Calculated properties

formula; symmetry; case; functional; remark; result; experiment
orthorhombic CaZrO₃; -; -; r2SCAN meta-GGA; -; "lattice thermal conductivity along the a axis at 300 K from the Boltzmann transport equation with r2SCAN 3.97 W/(m·K); lattice thermal conductivity along the b axis at 300 K (BTE, r2SCAN) 4.52 W/(m·K); lattice thermal conductivity along the c axis at 300 K (BTE, r2SCAN) 4.45 W/(m·K); κ-weighted median phonon MFP (r2SCAN, BTE, 300 K) 24.1 nm; mean κ_lat at 300 K with no phonon–isotope scattering (r2SCAN phonon BTE) 4.35 W/(m·K); four-phonon contribution to the total scattering rate of heat-carrying phonons at 300 K (BTE, r2SCAN) 15.5 %"; thermal conductivity = 4.6 W/(m K) (commercial dielectric ceramic grade)
ThO2; Fm-3m; -1.5% uniaxial strain along [111]; r2SCAN meta-GGA; -; "lowest q = 0 optical phonon frequency ν_opt (minus sign if imaginary) 271.9 cm⁻¹; mean κ_lat (T = 300 K) 16.31 W/(m·K); κL (⊥ c, 300 K) 15.90 W/(m·K); κph ∥ c at 300 K 17.13 W/(m·K); κl,avg (300 K, no isotope scattering) 16.33 W/(m·K)"; "unstrained ThO2 (Fm-3m): thermal conductivity = 10 W/(m K), thermal conductivity = 13 W/(m K) (300 K, density 9110 kg/m3); unstrained ThO2 (cubic, Fm-3m): thermal conductivity = 10 W/(m K) (ceramic, 293 K)"
InBN₂; R3m, #160; -; optB88-vdW; doubtful: the cell is unstable against strain in DFT; "elastic tensor component C11 -388.9 GPa; elastic tensor component C12 718.7 GPa; elastic tensor component C13 102.3 GPa; elastic tensor component C33 486.0 GPa; elastic tensor component C44 39.23 GPa"; -
Na₂NiH₆; Fm3̄m, #225; -; r2SCAN meta-GGA; -; atomic volume 10 A^3/atom; -
AgPS₃; C2/m, #12; XPS Ag 3d signal, reference: silver, in space group 225; r2SCAN meta-GGA; -; "core-electron binding energy (CEBE) measured from the VB top 367.32 eV; core-electron binding energy shift (ΔCEBE) -0.98 eV; initial-state core-level shift -2.06 eV; final-state relaxation component of ΔBE 1.09 eV"; -
(Dy,Ge)Ox-inserted amorphous SiO₂/HfO₂ (inserted cations: 75% Dy, 25% Ge); -; -; r2SCAN meta-GGA; a learned potential made the glass; "threshold voltage shift ΔVth -0.312 V; thickness added by the inserted layer 2.56 Å; relative energy per cation (crystalline oxide = 0) -0.002 eV"; -
CaLaZn₁₀; Pmmm, #47; -; r2SCAN meta-GGA; -; "width of the energy range where the principal components of Re ε differ in sign 0.00 eV; mean imaginary part of the interband dielectric function from 800 to 2500 nm 38"; -
Tl6TeS2; P31m; -; r2SCAN+rVV10; -; "hole effective mass in the ab plane 2.6 m0; hole mass parallel to the c-axis 0.19 m0"; -
GdNbO4; C2/c; (010) surface, 16.5 Å film; r2SCAN meta-GGA; -; net spin moment 1.2 μB per atom; -
Pd₂Si; I4/mmm, #139; -; r2SCAN meta-GGA; -; K0 176 GPa; -
Ba2Pt3AgIn4; P-4m2; -; r2SCAN meta-GGA; -; "Ba 5d partial density of states at the Fermi level per eV per Ba atom 0.56; Pt 5d partial density of states at the Fermi level per eV per Pt atom 0.25; Ag 4d partial density of states at the Fermi level per eV per Ag atom 0.050; In 5s partial density of states at the Fermi level per eV per In atom 0.074; In 5p partial density of states at the Fermi level per eV per In atom 0.65"; -
K₂BiUO₆; P4/m, #83; -; r2SCAN meta-GGA; -; "average Bader volume per K atom 18.2 Å³; average Bader volume per Bi atom 15.0 Å³; average Bader volume per U atom 14.1 Å³; average Bader volume per O atom 15.3 Å³"; -
wurtzite BeTe; P63mc; holes; r2SCAN + SOC; -; maximum power factor divided by relaxation time at 300 K with a Seebeck coefficient magnitude of at least 100 μV/K 3.1 ×10¹⁰ W/(m K² s); -
GaAs; P4₂/mnm, #136; -; r2SCAN+rVV10; -; atomic volume 24 A^3/atom; GaAs (F-43m): volume = 22.59 Å³/atom (diffraction)
Pb₂Fe₂OS₂F₂; I4/mmm, #139; -3% biaxial strain in the (001) plane; DFT (PBEsol); -; lowest q = 0 optical phonon frequency ν_opt (minus sign if imaginary) 48.69 cm⁻¹; -
AgCu2TeSe4; I-42m; -; r2SCAN+rVV10; -; "tellurium electric field gradient (Vzz) 7.71 ×10²¹ V/m²; Te quadrupolar asymmetry parameter ηQ 0.00; selenium electric field gradient (Vzz) 30.8 ×10²¹ V/m²; Se quadrupolar asymmetry parameter ηQ 0.08"; -
Ca₆Ni₅O₁₅; P2₁, #4; at 600 K; r2SCAN+U; -; "median mean free path of heat carriers 8.9 nm; κ-weighted median phonon speed 3.4 km s⁻¹; median phonon lifetime (heat-carrying modes) 2.5 ps"; -
ZnInAsTe; R3m, #160; tellurium vacancy, in the growth that favours it most; r2SCAN+rVV10 with HSE06 band edges; further charges may be stable; E_form (EF at midgap) 1.91 eV; -
RuRh₄In₅; P4/mmm, #123; -; r2SCAN meta-GGA; -; DOS(EF) 0.32 per eV per atom; -
C₈H₆O₃W; P2₁/c, #14; -; r2SCAN+rVV10; -; "average Bader charge of W 1.61 e; average Bader charge of H 0.06 e; average Bader charge of C 0.21 e; average Bader charge of O -1.21 e"; -
Ba₂TbNbO₆; I4/m, #87; electron transport; r2SCAN + SOC; -; "absolute Seebeck coefficient S(T = 600 K) at doping level N = 1e+18 cm⁻³ -730 μV/K; absolute Seebeck coefficient S(T = 600 K) at doping level N = 1e+19 cm⁻³ -531 μV/K; absolute Seebeck coefficient S(T = 600 K) at doping level N = 1e+20 cm⁻³ -334 μV/K; absolute Seebeck coefficient S(T = 600 K) at doping level N = 1e+21 cm⁻³ -144 μV/K"; -
beta-NdIr₂Si₂; -; -; r2SCAN meta-GGA; -; "average Bader charge of Nd 1.66 e; average Bader charge of Ir -1.80 e; average Bader charge of Si 0.96 e"; -
U(P₂S₆)₂; I4₁/a, #88; -; r2SCAN+rVV10; -; me* in the ab plane 45 m0; -
WSi₂(001) (I4/mmm)/PmPo(100) (Fm3̄m) junction; -; -; r2SCAN+rVV10; -; "work of separation 2.22 J/m^2; shortest distance across the interface 3.09 Å; contact potential Vc 1.27 eV"; -